{"formula": "Rb2PO3", "sg": "C2/m, #12", "xc": "HSE06", "theoretical E_gap [eV]": 5.40}
{"formula": "C26H18Br2Cl2CuN4O6S2", "sg": "P-1, #2", "xc": "r²SCAN+rVV10", "conduction-band effective mass [m₀]": 11.00}
{"formula": "CrVI4", "sg": "P-1, #2", "xc": "r²SCAN+U+rVV10", "conduction-band effective mass [m₀]": 10.00}
{"formula": "Sc2V4Si5", "sg": "Ibam", "xc": "r²SCAN", "electronic density of states at the Fermi level N(E_F) [per eV per atom]": 0.23}
{"formula": "Y3Sc4Rh4", "sg": "Immm, #71", "xc": "r²SCAN", "ħω_p (intraband, unscreened) [eV]": 2.43, "smallest principal Drude plasma energy ħω_p [eV]": 2.05, "lowest bulk plasmon energy [eV]": 10.76, "percentage of solar radiation absorbed by an opaque slab [%]": 46, "visible light transmittance of a 10 nm film [%]": 31, "hyperbolic bandwidth [eV]": 0.00}
{"formula": "ZrCoIrZn", "sg": "F-43m, #216", "xc": "r²SCAN", "Curie–Weiss θ [K]": -210}
{"formula": "alpha-quartz SiO2", "case": "nitrogen-boron pair (NO–BSi)", "xc": "PBE0", "trap level E_t − E_v (+1/0) [eV]": 2.83, "trap level E_t − E_v (0/-1) [eV]": 3.79, "trap level E_t − E_v (-1/-2) [eV]": 6.14}
{"formula": "Tl3BrF2", "sg": "P21/m, #11", "xc": "r²SCAN+rVV10", "electron density-of-states effective mass [m₀]": 1.9, "effective conduction band density of states (300 K) [per cm³]": 6.4e+19, "E_CB2 − E_CB1 [eV]": 0.09, "m_h* [m₀]": 1.5, "density-of-states mass m_d* for holes [m₀]": 3.2, "N_v at 300 K [per cm³]": 1.5e+20}
{"formula": "α-FePO4", "sg": "P3121, #152", "expt.": "FePO4 (Pnma): ordered moment = 4.15 μB (for Fe, at 2 K, by neutron diffraction, on a powder)", "xc": "HSE06", "maximum magnetic moment on an individual atom [μB]": 3.88, "μ_0M [T]": 0.00, "energy gain of the FM state over the most stable alternative spin configuration [meV per magnetic atom]": -15}
{"formula": "Na3MoN3", "sg": "Cmc21", "case": "(110) surface", "xc": "r²SCAN", "E_surf [J m-2]": 0.88}
{"formula": "MgCd4Te5", "sg": "I-4m2, #119", "case": "at 300 K", "xc": "r²SCAN+rVV10", "median phonon MFP for thermal transport [nm]": 130, "median group velocity v_g of the heat carriers [km s⁻¹]": 1.5, "median relaxation time of heat-carrying phonons [ps]": 82}
{"formula": "monoclinic HfO2", "sg": "P21/c", "case": "S on O's site next to Ta on Hf's site", "xc": "HSE06", "remark": "the host may rearrange around S_O–Ta_Hf(+7); S_O–Ta_Hf(+7) may not be converged; the host may rearrange around S_O(+6); S_O(+6) may not be converged; a level of S_O–Ta_Hf may be missing", "binding energy for S_O⁺⁶ + Ta_Hf⁺¹ ⇌ (S_O-Ta_Hf)⁺⁷ (> 0 is attractive) [eV]": -1.16}
{"formula": "CaSn2Se3", "sg": "Immm, #71", "xc": "HSE06 + SOC", "n_i(600 K) [per cm³]": 1.9e+16, "n_i(900 K) [per cm³]": 4.5e+17}
{"formula": "HfPd7Ga2", "sg": "I4/mmm, #139", "xc": "r²SCAN", "cell volume per atom [A^3/atom]": 16.1}
{"formula": "Zr3NiPdAuZn3", "sg": "P-6, #174", "xc": "r²SCAN", "L*": 81, "CIELAB a*": 0.00, "CIELAB b*": 4, "chroma (C*_ab)": 4}
{"formula": "MnRuIrGe", "sg": "F-43m, #216", "xc": "r²SCAN", "bulk elastic modulus [GPa]": 239}
{"formula": "PtAg5", "sg": "P4/mmm, #123", "xc": "PET-OMAD-S (machine-learned potential)", "cell volume per atom [A^3/atom]": 16.3}
{"formula": "C16H24I4CuN2", "sg": "C2, #5", "xc": "optB86b-vdW+U", "magnetization M [μB/atom]": 0.02}
{"formula": "IrNi5", "sg": "C2/m", "case": "-1.6% uniaxial strain along [001]", "xc": "PBEsol", "cell volume per atom [A^3/atom]": 11.0}
{"formula": "La4AlInO", "sg": "I4mm, #107", "xc": "AM05", "N(E) within ~0.4 eV of E_F [states/eV per atom]": 0.992}
{"formula": "YAB (YAl3(BO3)4)", "sg": "R32, #155", "case": "fluorine substituting for oxygen (FO), site 9e at 0.15 0 0.5, in the growth that favours it most", "xc": "r²SCAN with HSE06 band edges", "remark": "further charges may be stable", "energy of formation for net charge +1 with the electron chemical potential at the VBM [eV]": -2.78, "energy of formation for net charge 0 with the electron chemical potential at the VBM [eV]": 2.92, "energy of formation for net charge -1 with the electron chemical potential at the VBM [eV]": 8.61}
{"formula": "RhCu2Ga", "sg": "P4/mmm", "xc": "LDA", "N(E) within ~0.2 eV of E_F [states/eV per atom]": 0.217, "average band velocity magnitude at E_F [10⁵ m/s]": 6.870}
{"formula": "RbAgAc2F8", "sg": "Pmmm, #47", "xc": "r²SCAN", "4p orbital population per Rb atom (occupied states)": 5.9, "normalized first moment of the occupied Rb 4p projected density of states about the VBM [eV]": -8.19, "4d orbital population per Ag atom (occupied states)": 10, "normalized first moment of the occupied Ag 4d projected density of states about the VBM [eV]": -0.32, "6d orbital population per Ac atom (occupied states)": 0.8, "normalized first moment of the occupied Ac 6d projected density of states about the VBM [eV]": -3.64}
{"formula": "RbAm2SbS8", "sg": "Cm", "xc": "r²SCAN+rVV10", "cell volume per atom [A^3/atom]": 25.5}
{"formula": "Ti4MnInGa2", "sg": "Pmmm, #47", "xc": "r²SCAN", "magnetization M [μB/atom]": 0.00}
{"formula": "CdAl4As4S", "sg": "R3m, #160", "xc": "r²SCAN", "cell volume per atom [A^3/atom]": 23.3}
{"formula": "Zr2Au3Zn3", "sg": "R3m, #160", "xc": "r²SCAN", "bulk elastic modulus [GPa]": 135}
{"formula": "Sc6Rh5Pt", "sg": "Cmmm, #65", "xc": "r²SCAN", "3d-projected local density of states at the Fermi level per eV per scandium atom": 0.30, "4d-projected local density of states at the Fermi level per eV per rhodium atom": 0.38, "5d-projected local density of states at the Fermi level per eV per platinum atom": 0.27}
{"formula": "RaAu", "sg": "Pnma", "xc": "r²SCAN with the coupling to phonons", "γ (r2SCAN) [mJ/(mol K²)]": 2.98}
{"formula": "ScMgZnSn", "sg": "Pmmm, #47", "xc": "r²SCAN", "interband part of Im ε(ω) at a photon energy of 0.5 eV": 25, "interband part of Im ε(ω) at a photon energy of 0.75 eV": 19, "interband part of Im ε(ω) at a photon energy of 1 eV": 22, "interband part of Im ε(ω) at a photon energy of 1.25 eV": 22, "interband part of Im ε(ω) at a photon energy of 1.5 eV": 20, "interband part of Im ε(ω) at a photon energy of 2 eV": 27}
{"formula": "germanium-silicon-tellurium glass (25 at.% Ge, 25 at.% Si and 50 at.% Te)", "xc": "r²SCAN+rVV10", "remark": "a learned potential made the glass", "electronic dielectric constant ε_el": 13.2, "ε_s": 21.4}
{"formula": "Ru(0001) on PdSi(011) (MnP structure)", "xc": "r²SCAN+rVV10", "interfacial distance [Å]": 1.76}